Calculated properties

| compound | symmetry | theory | cell volume per atom [Å³/atom] | experimental value |
|---|---|---|---|---|
| garnet-type Ca3Sc2Ge3O12 | - | r²SCAN | 12.2 | volume = 12.24 Å³/atom (diffraction) |
| LiRhTl2 | Cmcm | r²SCAN | 20.0 | - |
| SrPt5 | P6/mmm | r²SCAN | 18.7 | volume = 18.35 Å³/atom (diffraction) |
| AgSb2Se3Cl | P2_1/m | r²SCAN+rVV10 | 25.5 | - |